First-principles data

| compound | space group | system | experimental value | method | remark | result |
|---|---|---|---|---|---|---|
| B3N2As | I-4m2 | +1.6% isotropic strain within the (001) plane | - | PBEsol on HSE06 bands + spin-orbit coupling | - | electron mobility at 300 K (mean over directions) 453.1 cm²/(V s); electron mobility at 300 K (in the strained plane, on average) 628.0 cm²/(V s); electron mobility at 300 K (normal to the strained plane) 103.4 cm²/(V s); hole mobility at 300 K (mean over directions) 113.3 cm²/(V s); hole mobility at 300 K (in the strained plane, on average) 149.0 cm²/(V s); hole mobility at 300 K (normal to the strained plane) 41.98 cm²/(V s) |
| GaBP2 | R3m | uniaxial strain ε = +3% along [11-20] | - | PBEsol on HSE06 bands + spin-orbit coupling | - | electron mobility at 300 K (mean over directions) 388.4 cm²/(V s); electron mobility at 300 K (along the stress) 594.4 cm²/(V s); electron mobility at 300 K (across the stress, on average) 285.3 cm²/(V s); hole mobility at 300 K (mean over directions) 635.3 cm²/(V s); hole mobility at 300 K (along the stress) 446.8 cm²/(V s); hole mobility at 300 K (across the stress, on average) 729.6 cm²/(V s) |
| zinc-blende beryllium sulfide | - | - | - | PBEsol on HSE06 bands + spin-orbit coupling | - | electron mobility at 300 K (mean over directions) 573.5 cm²/(V s); electron mobility at 300 K (along the stress) 573.5 cm²/(V s); electron mobility at 300 K (across the stress, on average) 573.5 cm²/(V s); hole mobility at 300 K (mean over directions) 153.3 cm²/(V s); hole mobility at 300 K (along the stress) 153.3 cm²/(V s); hole mobility at 300 K (across the stress, on average) 153.3 cm²/(V s) |
| zinc telluride | F-43m | - | electron mobility = 340 cm²/(V s) (zincblende, 300 K, intrinsic), hole mobility = 100 cm²/(V s) (zinc blende, approximate) | PBEsol on HSE06 bands + spin-orbit coupling | - | electron mobility at 300 K (mean over directions) 1419 cm²/(V s); hole mobility at 300 K (mean over directions) 167.6 cm²/(V s) |
| wurtzite ZnS | P63mc | -1% uniaxial strain along [0001] | unstrained ZnS (F-43m): electron mobility = 110 cm²/(V s) (295 K); unstrained ZnS (cubic, F-43m): hole mobility = 0.001 m²/(V s) (298 K) | PBEsol on HSE06 bands + spin-orbit coupling | - | electron mobility at 300 K (mean over directions) 457.9 cm²/(V s); electron mobility at 300 K (along the stress) 456.4 cm²/(V s); electron mobility at 300 K (across the stress, on average) 458.7 cm²/(V s); hole mobility at 300 K (mean over directions) 40.51 cm²/(V s); hole mobility at 300 K (along the stress) 35.55 cm²/(V s); hole mobility at 300 K (across the stress, on average) 42.99 cm²/(V s) |
| wurtzite boron nitride | - | +1.6% isotropic strain within the (11-20) plane | BN (cubic, F-43m): hole mobility = 500 cm²/(V s) (5e+18 carriers per cm³, Hall mobility, p-type); BN (zincblende, F-43m): electron mobility = 200 cm²/(V s) (n-type, highest achieved, donor density 6e16 cm-3) | PBEsol on HSE06 bands + spin-orbit coupling | - | electron mobility at 300 K (mean over directions) 1759 cm²/(V s); electron mobility at 300 K (in the strained plane, on average) 1730 cm²/(V s); electron mobility at 300 K (normal to the strained plane) 1818 cm²/(V s); hole mobility at 300 K (mean over directions) 567.1 cm²/(V s); hole mobility at 300 K (in the strained plane, on average) 323.2 cm²/(V s); hole mobility at 300 K (normal to the strained plane) 1055 cm²/(V s) |
| CuAu-ordered GaAlN2 | P-4m2 | -0.5% biaxial strain in the (001) plane | Al0.5Ga0.5N (alloy, P63mc): electron mobility = 74 cm²/(V s) (film, 4.4e+18 carriers per cm³, n-type, Si-In co-doped) | PBEsol on HSE06 bands + spin-orbit coupling | doubtful | electron mobility at 300 K (mean over directions) 1029 cm²/(V s); electron mobility at 300 K (in the strained plane, on average) 1090 cm²/(V s) |
| ordered Sc0.5In0.5N | P3m1 | -2% isotropic strain within the (0001) plane | - | PBEsol on HSE06 bands + spin-orbit coupling | - | electron mobility at 300 K (mean over directions) 665.1 cm²/(V s); electron mobility at 300 K (in the strained plane, on average) 785.8 cm²/(V s); electron mobility at 300 K (normal to the strained plane) 423.8 cm²/(V s); hole mobility at 300 K (mean over directions) 22.49 cm²/(V s); hole mobility at 300 K (in the strained plane, on average) 33.46 cm²/(V s) |
| ordered In0.5Ga0.5N | P3m1 | -2% isotropic strain within the (0001) plane | - | PBEsol on HSE06 bands + spin-orbit coupling | - | electron mobility at 300 K (mean over directions) 1571 cm²/(V s); electron mobility at 300 K (in the strained plane, on average) 1399 cm²/(V s); electron mobility at 300 K (normal to the strained plane) 1915 cm²/(V s); hole mobility at 300 K (mean over directions) 47.98 cm²/(V s); hole mobility at 300 K (in the strained plane, on average) 55.72 cm²/(V s); hole mobility at 300 K (normal to the strained plane) 32.50 cm²/(V s) |
| BAlN2 | P3m1 | - | - | PBEsol on HSE06 bands + spin-orbit coupling | - | electron mobility at 300 K (mean over directions) 136.7 cm²/(V s); electron mobility at 300 K (in the basal plane) 97.36 cm²/(V s); electron mobility at 300 K (along c) 215.5 cm²/(V s) |
| cubic magnesium silicide | - | uniaxial strain ε = +1% along [111] | unstrained Mg2Si (antifluorite, Fm-3m): electron mobility = 400 cm²/(V s), hole mobility = 70 cm²/(V s) (298 K) | PBEsol on HSE06 bands + spin-orbit coupling | - | electron mobility at 300 K (mean over directions) 485.1 cm²/(V s); electron mobility at 300 K (along the stress) 608.8 cm²/(V s); electron mobility at 300 K (across the stress, on average) 423.2 cm²/(V s); hole mobility at 300 K (mean over directions) 172.6 cm²/(V s); hole mobility at 300 K (along the stress) 79.07 cm²/(V s); hole mobility at 300 K (across the stress, on average) 219.3 cm²/(V s) |
| NaCl-type strontium telluride | - | -1.2% isotropic strain within the (110) plane | - | PBEsol on HSE06 bands + spin-orbit coupling | - | electron mobility at 300 K (mean over directions) 76.11 cm²/(V s); electron mobility at 300 K (in the strained plane, on average) 76.08 cm²/(V s); electron mobility at 300 K (normal to the strained plane) 76.16 cm²/(V s); hole mobility at 300 K (mean over directions) 62.72 cm²/(V s); hole mobility at 300 K (in the strained plane, on average) 68.30 cm²/(V s); hole mobility at 300 K (normal to the strained plane) 51.55 cm²/(V s) |
| BeZnS2 | P3m1 | +3% isotropic strain within the (0001) plane | - | PBEsol on HSE06 bands + spin-orbit coupling | - | electron mobility at 300 K (mean over directions) 59.72 cm²/(V s); electron mobility at 300 K (in the strained plane, on average) 66.61 cm²/(V s); electron mobility at 300 K (normal to the strained plane) 45.96 cm²/(V s); hole mobility at 300 K (mean over directions) 38.23 cm²/(V s); hole mobility at 300 K (in the strained plane, on average) 41.51 cm²/(V s); hole mobility at 300 K (normal to the strained plane) 31.68 cm²/(V s) |
| rock-salt magnesium sulfide | - | strained +4.5% in shear between [110] and [001] | - | PBEsol on HSE06 bands + spin-orbit coupling | - | electron mobility at 300 K (mean over directions) 136.5 cm²/(V s); hole mobility at 300 K (mean over directions) 35.27 cm²/(V s) |
| rutile SnO2 | P42/mnm | -1% biaxial strain in the (001) plane | unstrained SnO2 (P42/mnm): electron mobility = 240 cm²/(V s) (approximate) | PBEsol on HSE06 bands + spin-orbit coupling | - | electron mobility at 300 K (mean over directions) 324.2 cm²/(V s); electron mobility at 300 K (in the strained plane, on average) 275.8 cm²/(V s); electron mobility at 300 K (normal to the strained plane) 421.0 cm²/(V s) |
| AlBPSb | P3m1 | uniaxial strain ε = +2.4% along [0001] | - | PBEsol on HSE06 bands + spin-orbit coupling | - | electron mobility at 300 K (mean over directions) 687.3 cm²/(V s); electron mobility at 300 K (along the stress) 932.7 cm²/(V s); electron mobility at 300 K (across the stress, on average) 564.7 cm²/(V s); hole mobility at 300 K (mean over directions) 1157 cm²/(V s); hole mobility at 300 K (along the stress) 368.2 cm²/(V s); hole mobility at 300 K (across the stress, on average) 1552 cm²/(V s) |